DFT results

Q: What does GW (G0W0 from PBE) give for bromargyrite (AgBr)?
A: The computed band gap is 1.8 eV.
When it is measured, the band gap is 2.5 eV (powder, UV-vis diffuse reflectance).

Task: estimate the r²SCAN result for cubic ordered Na1.25Li0.75Te (P-43m, no. 215).
Answer: computed band gap 3.0 eV

Q: What does PBEsol give for rock-salt NaCl (Fm-3m)?
A: The computed band gap is 5.0 eV.
When it is measured, the band gap is 9.0 eV.

Q: What does PBE give for hexagonal FeTaS4 (P-6m2, no. 187) (+3% isotropic strain within the (0001) plane)?
A: The computed band gap is 0.0 eV.

Q: What does PBE give for monoclinic InGaAl2N4 (Pm, no. 6) ((1,1) superlattice)?
A: The computed band gap is 1.6 eV.

Q: What does HSE06 give for rhombohedral RbZn2(BO3)Cl2 (R32, no. 155)?
A: The computed band gap is 5.6 eV.
When it is measured, the optical gap is 6.25 eV (UV absorption edge).

Q: What does r²SCAN give for trigonal GaAl4BN6 (P3m1, no. 156)?
A: The computed band gap is 4.0 eV.

Q: What does HSE06 give for trigonal Pb2SeF2 (P-3m1, no. 164)?
A: The computed band gap is 2.3 eV.

Q: What does HSE06 give for chalcopyrite CuInS2 (I-42d, no. 122)?
A: The computed band gap is 1.3 eV.
Measurements on it find a band gap of 1.5 eV (optical absorption and thermoreflectance).

Q: What does HSE06 give for HgBeF4 (Cmcm)?
A: The computed band gap is 4.4 eV.

Task: estimate the PBEsol result for rhombohedral GaScIn2N4 (R-3m, no. 166).
Answer: computed band gap 1.1 eV

Task: estimate the r2SCAN+rVV10 result for orthorhombic YBiSe3 (Pnma, no. 62).
Answer: computed band gap 1.6 eV

Q: What does HSE06 give for SrZnPF (P4/nmm)?
A: The computed band gap is 1.7 eV.

Task: estimate the PBEsol result for antifluorite Li2Se (Fm-3m) (at 6 GPa).
Answer: computed band gap 2.7 eV

Task: estimate the WC result for cubic BaF2 (Fm-3m) (-1.2% uniaxial strain along [001]).
Answer: computed band gap 6.8 eV
In experiments on unstrained BaF2 (Fm-3m), the band gap is 10.5 eV.

Task: estimate the r²SCAN result for rhombohedral LiCo3CrS5 (R-3m, no. 166).
Answer: computed band gap 0.2 eV